Calculations on a gold-on-platinum substitution (Au_Pt) in Ti2Pt2InBi (Fdd2) (sublattice concentration 1/8) with r2SCAN0 (remark: doubtful) yield a theoretical widest band gap in the vicinity of the Fermi level of 1.411 eV. Calculations on Rb2B2Se7 (C2/c) with diffusion Monte Carlo on cohesion (with LDA's fixed nodes) yield a DMC cohesive energy of 3.48 eV/atom. With DFT-r2SCAN, we obtain for BaCaBeSb2 (Cmc2_1) an a-axis length of 4.557 Å, a unit-cell parameter b of 17.98 Å, a cell parameter along the c axis of 7.358 Å, a ρ_calc of 4.737 g/cm³, a mean nearest-neighbour (NN) spacing of 2.914 Å and a shortest bond length from Be to its first coordination sphere of 2.663 Å. With DFT-r2SCAN, we obtain for NaIrF6 (R-3) (uniaxial strain ∥ [1-100]: +3%) a ρ_calc of 4.635 g/cm³ and a mean nearest-neighbour (NN) spacing of 1.935 Å. Calculations on InAlP2 (I-42d) ((001) biaxial strain, ε = -3%) with DFT-HSE06 yield a minimum optical phonon frequency ω_min at the Γ point (imaginary modes negative) of 83.02 cm^-1. With r2SCAN + spin-orbit coupling, we obtain for CsTl2SbCl6 (R3) a valence-band spin splitting of 0.00 meV, a magnitude of the conduction-band spin splitting of 6 meV and a k-linear conduction-band spin-splitting coefficient of 0.09 eV Å. With DFT-r2SCAN, we obtain for TaNiGa (Cmcm) a density of states within about 0.2 eV of the Fermi energy of 0.392 states/eV per atom. Calculations on Ir2In2B (Immm) with DFT-r2SCAN yield a per-atom electron population of the occupied B(2p) states of 2.3 and an occupied B 2p band centre relative to EF of -5.29 eV. Calculations on a lithium-on-cadmium substitution (Li_Cd) in Cd3Te2Se (Cc) (Wyckoff position 4a (0, 0.08, 0)) with r2SCAN+rVV10 with HSE06 band edges yield an acceptor level (0/-) above Ev of 0.05 eV and an acceptor level (0/-) below Ec of 1.42 eV. With r2SCAN-L, we obtain for MgSnNi2 (Fm-3m) an atomic volume of 14.4 A^3/atom. Measurements on it find a volume of 14.17 Å³/atom (diffraction). With DFT-r2SCAN, we obtain for Zr2Pd9Bi (P4/mmm) a G of 63.6 GPa, an elastic modulus (E) of 169 GPa, a Poisson's ratio ν of 0.33, a ρ_calc of 11.4 g/cm³, a K of 164 GPa and a universal anisotropy index A^U of 0.18. With DFT-r2SCAN, we obtain for ScSe2 (C2/m) a vibrational frequency with the highest IR intensity of 200 cm^-1, an IR intensity of the most intense mode of 707 km/mol, an infrared intensity sum of 1480 km/mol and an ωLO,max of 302 cm^-1. Calculations on TlUH2Cl8 (P-1) with r2SCAN+rVV10 yield an electron effective mass along a direction 12° from [001] of 12 mₑ, an effective mass of electrons at an angle of 20° to [1−10] of 18 mₑ and an effective mass of electrons at an angle of 14° to [110] of 49 mₑ. With optB88-vdW, we obtain for Ge2IBr3 (P-3m1) (remark: doubtful: it includes the strain energy of another functional's geometry) a ΔEf of -0.79 eV/atom. With PBEsol+DMFT at 600 K with a fixed double counting, paramagnetic, we obtain for CoNi2Cu2 (R-3m) (double counting: fixed, bands: pbesol, kelvin: 600) a DMFT gap in the paramagnetic phase of 0.0 eV, a mass enhancement m*/m from DFT+DMFT of 2.09, a Sommerfeld coefficient γ per formula unit from DMFT of 42.9 mJ/(mol K²), a maximum single-axis long-lived local moment of the paramagnetic phase from DMFT of 0.91 μB and a largest equal-time local moment ⟨m_z²⟩^(1/2) from dynamical mean-field theory (DMFT) of 1.64 μB. With DFT-HSE06, we obtain for Zr3Ti3Ge2As (P-62m) (+2% biaxial strain in the (0001) plane) (remark: doubtful) a strain energy of 8.774 meV atom⁻¹.